3R-NbS2, +1% biaxial strain in the (0001) plane, other dimensions held; rVV10 (remark: without LO-TO splitting); highest zone-center phonon frequency 366 cm⁻¹ [lab value: unstrained NbS2 (3-layer polytype, R3m): highest zone-centre phonon = 450 cm⁻¹ (Raman spectroscopy)]
KNb3O6(SeO3)2 (Pbcm, #57); r²SCAN; electrons per atom (filled shells, K 3p) 6.0; band centre from the valence band top (filled shells, K 3p) -11.49 eV; electrons per atom (filled shells, Nb 4d) 2.5; band centre from the valence band top (filled shells, Nb 4d) -3.54 eV; electrons per atom (filled shells, Se 4p) 2.0; band centre from the valence band top (filled shells, Se 4p) -4.79 eV
LaRh2Pd4 (I4/mmm, #139); r2SCAN-L; density of states within about 0.2 eV of the Fermi level 1.008 states/eV per atom
YCuSnSeS2 (Cmcm, #63); r2SCAN+SOC (remark: The undoped crystal's own electrons and holes change the coefficient by 10 μV/K or more up to 10¹⁸ per cm³ at 900 K, and the second set's often at heavier doping and lower temperature too. Those values hang on the gap, and on giving electrons and holes the same relaxation time. r2SCAN usually makes a gap too narrow); undoped conductivity over relaxation time (a, 600 K) 0.00019 ×10¹⁸ per Ω m s; undoped conductivity over relaxation time (a, 900 K) 0.016 ×10¹⁸ per Ω m s; undoped conductivity over relaxation time (b, 600 K) 0.00015 ×10¹⁸ per Ω m s; undoped conductivity over relaxation time (b, 900 K) 0.012 ×10¹⁸ per Ω m s; undoped conductivity over relaxation time (c, 600 K) 5.4e-05 ×10¹⁸ per Ω m s; undoped conductivity over relaxation time (c, 900 K) 0.0041 ×10¹⁸ per Ω m s